Calculated properties

Task: estimate the HSE result for a N-on-O substitution (N(O)) (site 2 of 3) in Y4S3O4 (Amm2, #38) (1 in every 12 substituted).
Answer: calculated largest gap near EF 2.597 eV, calculated occupied-unoccupied gap 0.061 eV, net μ_spin per cell 1 Bohr magnetons and maximum site-projected spin moment 0.720 Bohr magnetons

Q: What does HISS give for a Sn-on-As substitution (Sn(As)) in ordered In0.5Al0.5P0.75As0.25 (Fmm2, #42) (1 in every 4 substituted)?
A: The calculated largest gap near EF is 0.625 eV, the net μ_spin per cell is 1 Bohr magnetons and the maximum site-projected spin moment is 0.166 Bohr magnetons.

Task: estimate the TASK result for a neutral missing Sb atom (V(Sb)) (next to 1 Ga and 3 In) in In2GaAs2Sb (P1, #1) (36-atom supercell).
Answer: calculated largest gap near EF 0.622 eV and calculated occupied-unoccupied gap 0.000 eV

Q: What does HSE give for In4GaAl2P7 (Imm2)?
A: The calculated largest gap near EF is 2.007 eV and the calculated occupied-unoccupied gap is 2.007 eV.

Task: estimate the r2SCAN+D3(BJ) result for Rb substituting for Cs in Cs2PdHgCl6 (I4/mmm) (1 in 6).
Answer: calculated largest gap near EF 1.162 eV and calculated occupied-unoccupied gap 1.162 eV

Task: estimate the HSE result for scheelite-type BaMoO4 (I41/a, #88).
Answer: calculated largest gap near EF 5.733 eV and calculated occupied-unoccupied gap 5.733 eV
As measured, it has a band gap of 4.43 eV (Urbach fit of absorption edge).

Q: What does GGA-PBEsol give for a Ga-on-In substitution (Ga(In)) (site 1 of 2) in BaIn2O4 (P21/m, #11) (1 in every 8 substituted)?
A: The calculated largest gap near EF is 2.191 eV and the calculated occupied-unoccupied gap is 2.191 eV.
In experiments on undoped BaIn2O4 (monoclinic, P21/c), the band gap is 2.8 eV (powder, diffuse reflectance).

Q: What does r2SCAN+SOC give for a neutral S vacancy (site 1 of 2) in La5AgS8 (I-4) (28-atom cell)?
A: The calculated largest gap near EF is 0.972 eV and the calculated occupied-unoccupied gap is 0.972 eV.

Task: estimate the HSE result for a neutral P interstitial in Na3POS3 (Cmc21) (32-atom cell).
Answer: calculated largest gap near EF 1.846 eV, calculated occupied-unoccupied gap 1.846 eV, net μ_spin per cell 1 Bohr magnetons and maximum site-projected spin moment 0.250 Bohr magnetons

Q: What does r²SCAN give for a neutral missing O atom (Va(O)) (2-fold site) in PbVO3Cl (Pnma, #62) (48-atom supercell)?
A: The calculated largest gap near EF is 1.531 eV and the calculated occupied-unoccupied gap is 0.345 eV.
Experiment gives undoped PbVO3Cl (Pnma) a band gap of 2.25 eV (powder, diffuse reflectance).

Task: estimate the DD-r2SCANH result for P substituting for S (next to 1 Cd and 3 Mg) in Mg2Cd3S3Se2 (Cm) (1 in 9) (remark: doubtful).
Answer: calculated largest gap near EF 1.210 eV

Q: What does TASK give for K2Sn2S5 (C2/c, #15)?
A: The calculated largest gap near EF is 2.471 eV and the calculated occupied-unoccupied gap is 2.471 eV.
In the lab, it shows a band gap of 2.36 eV (monoclinic).

Task: estimate the HSE result for Cd3Zn4S4Se3 (R3m, #160).
Answer: calculated largest gap near EF 1.761 eV and calculated occupied-unoccupied gap 1.761 eV

Task: estimate the HSE result for Ba substituting for K (9-fold site) in K3Ni2F7 (I4/mmm) (1 in 6) (remark: not the ground state).
Answer: calculated largest gap near EF 3.594 eV, calculated occupied-unoccupied gap 0.000 eV, net μ_spin per cell 7 Bohr magnetons and maximum site-projected spin moment 1.700 Bohr magnetons

Task: estimate the HSE result for PbSnSTe (P-1, #2).
Answer: calculated largest gap near EF 0.397 eV and calculated occupied-unoccupied gap 0.397 eV

Task: estimate the HSE result for a H-on-F substitution (H(F)) in SrPO3F (P21/c, #14) (1 in every 4 substituted).
Answer: calculated largest gap near EF 7.454 eV and calculated occupied-unoccupied gap 7.454 eV

Q: What does HSE give for a neutral N vacancy in Mn2FeC6N6 (P-31m) (30-atom cell) (remark: doubtful)?
A: The calculated largest gap near EF is 2.857 eV, the calculated occupied-unoccupied gap is 2.857 eV, the net μ_spin per cell is 3 Bohr magnetons and the maximum site-projected spin moment is 4.530 Bohr magnetons.

Task: estimate the GGA-PBEsol result for K2H6SnO6 (R-3) (remark: doubtful: it relaxed to a cell whose proportions differ from the given one's by over 8%).
Answer: calculated largest gap near EF 3.821 eV and calculated occupied-unoccupied gap 3.821 eV

Q: What does HSE give for a neutral Cd antisite on the Zn site (Cd(Zn)) (site 1 of 2) in Cd2ZnS2Se (Cm, #8) (24-atom supercell)?
A: The calculated largest gap near EF is 1.890 eV and the calculated occupied-unoccupied gap is 1.890 eV.

Q: What does HSE give for ordered CdS0.75Se0.125Te0.125 (R3m, #160)?
A: The calculated largest gap near EF is 0.543 eV and the calculated occupied-unoccupied gap is 0.543 eV.

Task: estimate the HSE result for TlGaF6 (R-3, #148).
Answer: calculated largest gap near EF 5.001 eV and calculated occupied-unoccupied gap 5.001 eV

Task: estimate the HSE result for Cd2OS (P3m1, #156).
Answer: calculated largest gap near EF 0.494 eV and calculated occupied-unoccupied gap 0.494 eV

Q: What does PBE0 give for Sb substituting for S in Ga4TeSe2S (P3m1) (1 in 4) (remark: doubtful)?
A: The calculated largest gap near EF is 0.874 eV, the net μ_spin per cell is 0.500 Bohr magnetons and the maximum site-projected spin moment is 0.129 Bohr magnetons.

Task: estimate the HSE result for Pb substituting for In in YSc2InN4 (Imma) (1 in 4).
Answer: calculated largest gap near EF 0.819 eV and calculated occupied-unoccupied gap 0.000 eV